Computed values

compound & system & theory & density of states within about 0.2 eV of the Fermi level [states/eV per atom] & mean Fermi velocity [10⁵ m/s] & Drude plasma energy (mean over directions) [eV] & Drude plasma energy (in the basal plane) [eV] & Drude plasma energy (along c) [eV] & resistivity times mean free path, ρλ (mean over directions) [10⁻¹⁶ Ω m²] & expt. \\
\hline
bcc elemental tantalum & -1.5% biaxial strain in the (111) plane & MS-B86bl & 1.327 & 6.085 & 9.255 & 9.245 & 9.275 & 4.073 & unstrained Ta (Im-3m): plasma energy 7.2 eV (295 K, Drude fit), plasma energy 6.2 eV \\